Computed values

| formula | symmetry | system | functional | remark | result | lab value |
|---|---|---|---|---|---|---|
| C12H13NO2 | P21 | - | r²SCAN+rVV10 | - | hull distance 213 meV per atom; atomisation energy per atom 4.90 eV/atom; density 1.35 g/cc | - |
| MnAuNiAl | Pmmm | - | HSE06 | not the ground state; doubtful: it relaxed to a cell whose proportions differ from the given one's by over 8% | magnetic moment 1.24 μ_B/atom | - |
| Tl(0001)/aluminium diboride-structured MgB2(10−11) interface | - | - | r²SCAN+rVV10 | - | work of separation 1.24 J m⁻²; adhesion work (no more than twice the surface energy of the metal) 0.94 J m⁻²; wetting angle 0 °; vertical distance across the interface 2.44 angstrom | - |
| Co2PdPt6 | C2/m | - | r2SCAN | - | formation energy -0.09 eV/atom | - |
| NaEuP2O7 | P2_1/c | - | r2SCAN | - | me* 13.00 m_e | - |
| Na4TeO5 | P-1 | - | r2SCAN | - | density 4.13 g/cc; signed distance to the hull of all other phases (positive above) -83 meV per atom; atomisation energy per atom 3.79 eV/atom | - |
| beta-Cu5O2(SeO3)2Cl2 | - | - | r²SCAN+U | - | formation energy -0.86 eV/atom | - |
| La2Ir3Si | R-3m | - | r2SCAN | - | principal EFG component Vzz at the La site 9.73 ×10²¹ V/m²; EFG asymmetry parameter η at the La site 0.00; La NQCC (absolute value) 48.5 MHz; highest pure quadrupole resonance frequency of lanthanum 10.4 MHz; EFG asymmetry parameter η at the Si site 0.00 | - |
| (010) BaSr4O5 surface | C2/m | 7.3 Å film | BEEF-vdW | doubtful: it includes the strain energy of another functional's geometry | surface formation energy 1.05 J m⁻² | - |
| LiTl3Lu2Cd3Zn3Mn2S13 | P3m1 | - | HSE06 | - | calculated smallest direct gap 2.11 eV | - |
| Fm-3m Ag(111) on P2/c GdTaO4(010) | - | - | r²SCAN+rVV10 with HSE06 band edges | this method failed a lab check: a barrier's change between two metals on one substrate; 4f levels left out | n-type barrier height 1.13 eV; p-type barrier height 4.48 eV | - |
| rhombohedral Sb2TeSe2(0001)/rhombohedral NaErS2(0001) interface | - | - | r²SCAN+rVV10 with HSE06 band edges | 4f levels left out | conduction-band offset (Sb2TeSe2 minus NaErS2) -3.04 eV | - |
| film of D8m W5Si3(101) on tetragonal Mo5Si3(101), coincidence cell 2 | - | - | r²SCAN+rVV10 | - | work of separation 5.44 J m⁻²; shortest nearest-neighbor distance across the interface 2.45 angstrom; work function difference (W5Si3 minus Mo5Si3) 0.251 eV | - |
| In3Al5P6Sb2 | R3m | - | PBEsol | - | formation energy -0.27 eV/atom | - |
| AmSb5O12 | R-3m | 121Sb Mössbauer spectroscopy | r2SCAN | - | mean IS (vs. InSb) 3.40 mm/s | - |
| HfMoSeTe3 | P-6m2 | - | LAK | - | calculated band gap Eg 0.00 eV | - |
| YScIn2N4 | R3m | - | PBEsol | - | me* 0.38 m_e | - |
| anticotunnite Li2O | - | - | r²SCAN shifted to the HSE06 gap | - | long-wavelength limit of the optical refractive index n∞ 1.65; high-frequency relative permittivity 2.72; RI at 589 nm 1.66; optical anisotropy Δn in the long-wavelength limit 0.012; birefringence at 589 nm 0.013; Abbe's number 57 | Li2O (Fm-3m): refractive index = 1.644 (at 589 nm, handbook value), electronic permittivity = 2.68 (infrared reflectivity) |
| Ba2PdF6 | Cmce | - | r2SCAN | - | density-of-states mass of conduction electrons 22 m_e; electron effective density of states (Nc) at 300 K 2.7e+21 cm^-3; energy separation between the two lowest conduction bands 0.00 eV; mh* 17 m_e; hole DOS effective mass 25 m_e; hole effective density of states (Nv) at 300 K 3.2e+21 cm^-3 | - |
| 3C-SiC(001)/Pd3P interface | - | - | r2SCAN | - | interfacial energy per unit area (γ_int) 1.20 J m⁻² | - |
| C4H10N3O5P | P-1 | - | r²SCAN+rVV10 | - | hull distance 118 meV per atom; atomisation energy per atom 4.52 eV/atom; density 1.67 g/cc | - |
| Ruddlesden-Popper SrLa2Al2O7 | I4/mmm | O vacancy, site 2b at 0 0 0.5 | r²SCAN with HSE06 band edges | further charges may be stable | luminescence band width at 300 K for capture of a hole by the defect with charge +1 0.72 eV | - |
| V3B2 | P4/mbm | - | r2SCAN | - | formation energy -0.80 eV/atom | formation enthalpy = -303.76 kJ/mol (298 K) |
| Sr3MgOs2O9 | P-3m1 | - | r2SCAN | - | Os spin moment magnitude (with SOC) 1.09 Bohr magnetons | - |
| Ba2Sr5Bi3O2 | I4/mmm | - | r²SCAN+rVV10 | - | magnetization 0.025 T; P(EF) 69 % | - |
| Ca2TiNbN4 | P2/m | - | r2SCAN | - | worst-axis resistivity scaling figure of merit ρ0 × λ 19.0 ×10⁻¹⁶ Ω m² | - |
| YAP (YAlO3) | - | -2.4% biaxial strain in the (001) plane | r2SCAN | - | calculated band gap Eg 5.95 eV | - |
| TaVWCrAgAl | Amm2 | - | r2SCAN | - | formation energy -0.06 eV/atom | - |
| NaYRuH6 | F-43m | - | vdW-DF3-opt2 | - | cell volume per atom 9.4 Å^3/atom | - |
| K3TiCl6 | P21/c | - | r²SCAN+U+rVV10 | - | stiffness coefficient c44 12.9 GPa; stiffness coefficient c55 10.4 GPa; stiffness coefficient c66 9.3 GPa; stiffness coefficient c15 -0.9 GPa; stiffness coefficient c25 -0.2 GPa; stiffness coefficient c35 0.3 GPa | - |
| D019 WIr3 | - | - | r2SCAN | - | a-axis resistivity at 300 K 19 μΩ-cm; resistivity parallel to c at 300 K 16 μΩ-cm | - |
| Sr3MoO6 | C2/m | - | r2SCAN | - | principal EFG component Vzz at the Mo site -1.19 ×10²¹ V/m²; EFG asymmetry parameter η at the Mo site 0.87; Mo NQCC (absolute value) 0.631 MHz; highest pure quadrupole resonance frequency of molybdenum 0.170 MHz | - |